AuHfIrSc [P4mm, tetragonal] was studied in r2SCAN, where its convex hull distance ΔE_hull equals 117 meV per atom, its cohesive energy equals 6.07 eV atom⁻¹, its Fermi-level density of states equals 0.73 per eV per atom, its unenhanced Sommerfeld coefficient γ equals 6.92 mJ/(mol K²), its D_calc equals 13.95 g cm⁻³ and its SOC-corrected formation energy equals -0.851 eV atom⁻¹. Within r2SCAN+rVV10, Ge3Se4TeY8 [R-3m, rhombohedral] is found to have a convex hull distance ΔE_hull of 26 meV per atom, a cohesive energy of 5.48 eV atom⁻¹, a Fermi-level density of states of 0.22 per eV per atom, an unenhanced Sommerfeld coefficient γ of 8.3 mJ/(mol K²), a D_calc of 5.66 g cm⁻³ and a SOC-corrected formation energy of -1.714 eV atom⁻¹. double perovskite Ba2MnO6Re was studied in r2SCAN+U, where its convex hull distance ΔE_hull equals 0.0 meV per atom, its Fermi-level density of states equals 0.33 per eV per atom, its unenhanced Sommerfeld coefficient γ equals 7.9 mJ/(mol K²), its D_calc equals 7.42 g cm⁻³ and its SOC-corrected formation energy equals -2.593 eV atom⁻¹. B4Mo2Zr [Immm, orthorhombic] was studied in r2SCAN, where its convex hull distance ΔE_hull equals 76 meV per atom, its cohesive energy equals 6.64 eV atom⁻¹, its Fermi-level density of states equals 0.35 per eV per atom, its unenhanced Sommerfeld coefficient γ equals 5.74 mJ/(mol K²) and its D_calc equals 7.55 g cm⁻³. Within r2SCAN, kotulskite (PdTe) [P63/mmc, hexagonal] is found to have a convex hull distance ΔE_hull of 23 meV per atom, a cohesive energy of 3.54 eV atom⁻¹, a Fermi-level density of states of 0.53 per eV per atom, an unenhanced Sommerfeld coefficient γ of 2.48 mJ/(mol K²), a D_calc of 8.94 g cm⁻³ and a SOC-corrected formation energy of -0.341 eV atom⁻¹. Experimentally, it has a cohesive energy of 626 kJ/mol (heats of formation), a Sommerfeld coefficient of 6.3 mJ/(mol K²) (below 10 K, from the heat capacity, on a polycrystal), a density of 9.18 g/cm³ (kotulskite, nickeline type) and a formation enthalpy of -9 kcal/mol (298 K). C3V4Zn3Zr2 [C2/c, monoclinic] was studied in r2SCAN, where its convex hull distance ΔE_hull equals 0.0 meV per atom, its cohesive energy equals 5.38 eV atom⁻¹, its Fermi-level density of states equals 0.45 per eV per atom, its unenhanced Sommerfeld coefficient γ equals 12.7 mJ/(mol K²) and its D_calc equals 6.62 g cm⁻³. Pd4RuTi5 [P4/mmm, tetragonal] was studied in r2SCAN, where its convex hull distance ΔE_hull equals 45 meV per atom, its cohesive energy equals 5.18 eV atom⁻¹, its Fermi-level density of states equals 0.79 per eV per atom, its unenhanced Sommerfeld coefficient γ equals 18.7 mJ/(mol K²) and its D_calc equals 8.23 g cm⁻³. Within r2SCAN, B3NbTi [Cmcm, orthorhombic] is found to have a convex hull distance ΔE_hull of 19 meV per atom, a cohesive energy of 6.93 eV atom⁻¹, a Fermi-level density of states of 0.15 per eV per atom, an unenhanced Sommerfeld coefficient γ of 1.75 mJ/(mol K²) and a D_calc of 5.93 g cm⁻³. Within r2SCAN, ScNbRu2 [Pmma] is found to have a convex hull distance ΔE_hull of 25 meV per atom, a cohesive energy of 6.33 eV atom⁻¹, a Fermi-level density of states of 0.28 per eV per atom, an unenhanced Sommerfeld coefficient γ of 2.60 mJ/(mol K²) and a D_calc of 8.79 g cm⁻³. Within r2SCAN+rVV10, NpTe6Ti2Tl3 [C2/m, monoclinic] is found to have a convex hull distance ΔE_hull of 42 meV per atom, a cohesive energy of 3.82 eV atom⁻¹, a Fermi-level density of states of 0.03 per eV per atom, an unenhanced Sommerfeld coefficient γ of 0.7 mJ/(mol K²), a D_calc of 7.56 g cm⁻³ and a SOC-corrected formation energy of -0.688 eV atom⁻¹. NbCuGe2 [P4/nmm] was studied in r2SCAN, where its convex hull distance ΔE_hull equals 0.0 meV per atom, its cohesive energy equals 4.80 eV atom⁻¹, its Fermi-level density of states equals 0.26 per eV per atom, its unenhanced Sommerfeld coefficient γ equals 2.44 mJ/(mol K²) and its D_calc equals 8.27 g cm⁻³. Ba8CuIn2 [C2/m] was studied in r2SCAN, where its convex hull distance ΔE_hull equals 38 meV per atom, its cohesive energy equals 2.50 eV atom⁻¹, its Fermi-level density of states equals 0.66 per eV per atom, its unenhanced Sommerfeld coefficient γ equals 17.1 mJ/(mol K²) and its D_calc equals 4.66 g cm⁻³. Cu5Zn [P-62m] was studied in r2SCAN, where its convex hull distance ΔE_hull equals 3 meV per atom, its cohesive energy equals 3.54 eV atom⁻¹, its Fermi-level density of states equals 0.27 per eV per atom, its unenhanced Sommerfeld coefficient γ equals 3.84 mJ/(mol K²) and its D_calc equals 9.03 g cm⁻³. CuHfRhSc [F-43m, cubic] was studied in r2SCAN, where its convex hull distance ΔE_hull equals 50 meV per atom, its cohesive energy equals 5.51 eV atom⁻¹, its Fermi-level density of states equals 0.64 per eV per atom, its unenhanced Sommerfeld coefficient γ equals 6.08 mJ/(mol K²), its D_calc equals 9.57 g cm⁻³ and its SOC-corrected formation energy equals -0.578 eV atom⁻¹. Cr2Ni13 [P-1, triclinic] was studied in r2SCAN, where its convex hull distance ΔE_hull equals 38 meV per atom, its cohesive energy equals 4.46 eV atom⁻¹, its Fermi-level density of states equals 1.16 per eV per atom, its unenhanced Sommerfeld coefficient γ equals 41.0 mJ/(mol K²) and its D_calc equals 8.88 g cm⁻³. Sc4NiRh2Pd [R-3m] was studied in r2SCAN, where its convex hull distance ΔE_hull equals 19 meV per atom, its cohesive energy equals 5.33 eV atom⁻¹, its Fermi-level density of states equals 0.56 per eV per atom, its unenhanced Sommerfeld coefficient γ equals 10.56 mJ/(mol K²) and its D_calc equals 6.85 g cm⁻³.